Formula; Space group; Case; Functional; Remark; Result; expt.
LuPt2Si; Pnma; -; r²SCAN; -; "C11 257 GPa; C12 139 GPa; C13 120 GPa; C22 365 GPa; C23 112 GPa; C33 211 GPa"; -
CdGaPTe; R3m; -; PBEsol; -; enthalpy of formation -0.2 eV atom⁻¹; -
Ta12P7; P-6; -; r²SCAN; -; "occupation n_5d per Ta atom 4.2; occupied Ta 5d band center relative to the Fermi level -3.25 eV; occupation n_3p per P atom 3.5; occupied P 3p band center relative to the Fermi level -5.47 eV"; -
chalcopyrite AgInS2; -; electron transport; r2SCAN with spin–orbit coupling; The undoped crystal's own electrons and holes change the coefficient by 10 μV/K or more up to 10¹⁸ per cm³ at 900 K, and the second set's often at heavier doping and lower temperature too. Those values hang on the gap, and on giving electrons and holes the same relaxation time. r2SCAN usually makes a gap too narrow. HSE06 gives these bands a gap of 1.48 eV; "Seebeck coefficient S at T = 300 K and doping concentration 1e+18 cm⁻³ -243 μV K⁻¹; Seebeck coefficient S at T = 300 K and doping concentration 1e+19 cm⁻³ -89 μV K⁻¹; Seebeck coefficient S at T = 300 K and doping concentration 1e+20 cm⁻³ -26 μV K⁻¹"; -
B3 MgTe; -; magnesium vacancy; r2SCAN+rVV10 with HSE06 band edges; -; PL band width W(300 K) for electron capture by the -1 state 0.38 eV; -
Zn2SnO4; Cmmm; -; r²SCAN; -; "occupation n_2p per O atom 5.2; centroid of the occupied O 2p PDOS (E_VBM = 0) -2.94 eV"; -
NH4AgWS4; I-4; -; r2SCAN+rVV10; "has imaginary modes; without LO-TO splitting"; highest optical phonon frequency at Γ 3364 cm-1; -
NbPdSn; P63/mmc; -; r²SCAN; -; "Vzz at the Nb nucleus -17.1 ×10²¹ V/m²; (Vxx − Vyy)/Vzz at the Nb site 0.00; Nb quadrupolar coupling constant CQ (absolute value) 132 MHz; maximum niobium nuclear quadrupole resonance (NQR) frequency 22.0 MHz; Vzz at the Pd nucleus -3.43 ×10²¹ V/m²; (Vxx − Vyy)/Vzz at the Pd site 0.00"; -
ikaite (CaCO3·6H2O); -; -; r2SCAN+rVV10; -; "bulk modulus divided by modulus of rigidity 2.34; longitudinal elastic wave velocity (vl) 5.67 km/s; vt 2.95 km/s; average sound velocity 3.31 km/s; Debye temperature (ΘD) 497 K; glass limit of κ_lat 1.6 W m⁻¹ K⁻¹"; -
Hf2TiGeO8; Pmmm; niobium substitutional on titanium, 1 of 4 replaced; AM05; doubtful; "total spin magnetic moment of the cell 0.479 Bohr magnetons; max. atomic spin moment ms 0.114 Bohr magnetons"; -
Eu3Zr(PO4)4; Cm; -; r²SCAN; -; "occupation n_3p per P atom 1.0; occupied P 3p band center relative to the Fermi level -7.12 eV; occupation n_2p per O atom 4.9; occupied O 2p band center relative to the Fermi level -4.73 eV"; -
CuScOSe; P4/nmm; -; HSE06; -; "computed Eg (direct) 2.41 eV; computed band gap including spin-orbit coupling 2.23 eV"; -
BaMo2O2(P2O7)2; P2_1/c; -; HSE06; -; maximum absolute site-projected moment within Mo spheres 0.42 Bohr magnetons; -
tavorite LiPVO4F; -; molybdenum substitutional on vanadium (site 1 of 2), doped with 25% molybdenum; HSE12s; -; "computed largest gap near EF 2.994 eV; computed highest occupied to lowest unoccupied eigenvalue gap 2.994 eV; total spin magnetic moment of the cell 9 Bohr magnetons"; -
pyrite-type MgSe2; -; free holes; r2SCAN with spin–orbit coupling; -; "Seebeck coefficient S at T = 600 K and doping concentration 1e+18 cm⁻³ 708 μV K⁻¹; Seebeck coefficient S at T = 600 K and doping concentration 1e+19 cm⁻³ 510 μV K⁻¹; Seebeck coefficient S at T = 600 K and doping concentration 1e+20 cm⁻³ 313 μV K⁻¹; Seebeck coefficient S at T = 600 K and doping concentration 1e+21 cm⁻³ 124 μV K⁻¹"; -
Y3AsS2; Immm; -; r²SCAN; -; "absorptive part of the interband relative permittivity at 0.5 eV 10; absorptive part of the interband relative permittivity at 0.75 eV 2.9; absorptive part of the interband relative permittivity at 1 eV 1.3; absorptive part of the interband relative permittivity at 1.25 eV 0.80; absorptive part of the interband relative permittivity at 1.5 eV 0.68; absorptive part of the interband relative permittivity at 2 eV 0.70"; -
Cs2Pd4U6S17; P4/mnc; -; r²SCAN; -; "density of states effective mass for electrons 2.9 m_0; Nc at 300 K 1.3e+20 cm⁻³; splitting between the lowest CB and the next like-spin CB 0.00 eV; ΔE from CBM to opposite-spin CBM 0.39 eV; hole effective mass 3.3 m_0; valence-band density-of-states effective mass 1.7 m_0"; -
Si2CGe; P-4m2; -1.5% uniaxial strain parallel to [100]; GFN1-xTB (tight binding); -; "strain energy Es 2.460 meV/atom; uniaxial tensile stress (negative in compression) -3.131 GPa"; -
Al5N4; P3m1; -; r²SCAN; -; atomic volume 12 Å³ per atom; -
damiaoite (PtIn2); -; -; HSE03+SOC; -; atomic volume 22 Å³ per atom; volume = 21.48 Å³/atom (diffraction)
La5YIn6; Immm; -; r²SCAN; -; "absorptive part of the interband relative permittivity at 0.5 eV 24; absorptive part of the interband relative permittivity at 0.75 eV 34; absorptive part of the interband relative permittivity at 1 eV 50; absorptive part of the interband relative permittivity at 1.25 eV 43; absorptive part of the interband relative permittivity at 1.5 eV 33; absorptive part of the interband relative permittivity at 2 eV 22"; -
YCo3Ni2; P6/mmm; -; Meep, on r2SCAN; -; "extinction ratio of the wire-grid polariser at a wavelength of 365 nm 25.2 dB; transmission of the wire grid at 365 nm 68 %"; -
Mg7Pb; P-6m2; -; PBEsol; -; lowest zone-centre optic mode frequency (negative when imaginary) 68.86 cm-1; -
CaF2; Pnma; lead substitutional on calcium, 1 of 8 replaced; PBEsol; -; substitutional energy 5.0 eV; -
GeSiS3; P2_1/c; 300 K; r2SCAN+rVV10; -; "third-order force as a percentage of the second-order force for classical thermal displacements 16; 100 × τ_4ph⁻¹/τ_total⁻¹ for heat-carrying modes 11; percentage contribution of tunneling to thermal conductivity 7"; -
BaCu6As4; I4/mmm; -; r²SCAN; -; "NN Cu–As separation 2.41 Å; NN Ba–As separation 3.42 Å"; -
Ba2SiSe5; Cm; -; r2SCAN and r2SCAN+rVV10; signs depend on the cell's orientation; "electro-optical coefficient r33 -9.80 pm/V; electro-optical coefficient r11 4.81 pm/V; electro-optical coefficient r21 4.00 pm/V; electro-optical coefficient r62 3.85 pm/V; electro-optical coefficient r13 2.47 pm/V; electro-optical coefficient r42 -2.06 pm/V"; -
orthorhombic-I HfO2; Pbca; nitrogen substitutional on oxygen, 8c lattice site at (0.13, 0.71, 0.37) in reduced coordinates; HSE06; -; "ε(3+/2+) − Ev 1.60 eV; Ec − ε(3+/2+) 4.37 eV; ε(0/1-) − Ev 2.40 eV; Ec − ε(0/1-) 3.56 eV"; -
V2SiSe5; P-1; -; r2SCAN+rVV10; -; "crystallographic density Dx 4.74 g cm⁻³; ΔE vs. competing phases 40 meV/atom; E_coh per atom 4.30 eV atom⁻¹; density of states at the Fermi energy 0.18 per eV per atom"; -
Fm-3m TaC(100) on P63/mmc Ru(0001); -; -; r2SCAN+rVV10; -; "work of separation W_sep 3.79 J m⁻²; closest atomic contact across the interface 2.15 Å; work function of TaC minus that of Ru -1.42 eV"; -
Na4PbGe2S6; C2; 300 K; r²SCAN; -; "lattice thermal conductivity κL 0.92 W m⁻¹ K⁻¹; κ_lat without phonon-isotope scattering 0.93 W m⁻¹ K⁻¹; phonon thermal conductivity for a grain size of 100 nm 0.78 W m⁻¹ K⁻¹; lattice thermal diffusivity 0.55 mm²/s; constant-volume heat capacity 1.68 MJ/(m³ K); heat-capacity-weighted relative anharmonic linewidth (% of phonon frequency) 4.5"; -
CuHg2GaSe4; I-4; -; r2SCAN+rVV10; -; "average Cu Bader charge 0.43 e; average Hg Bader charge 0.42 e; average Ga Bader charge 1.06 e; average Se Bader charge -0.58 e"; -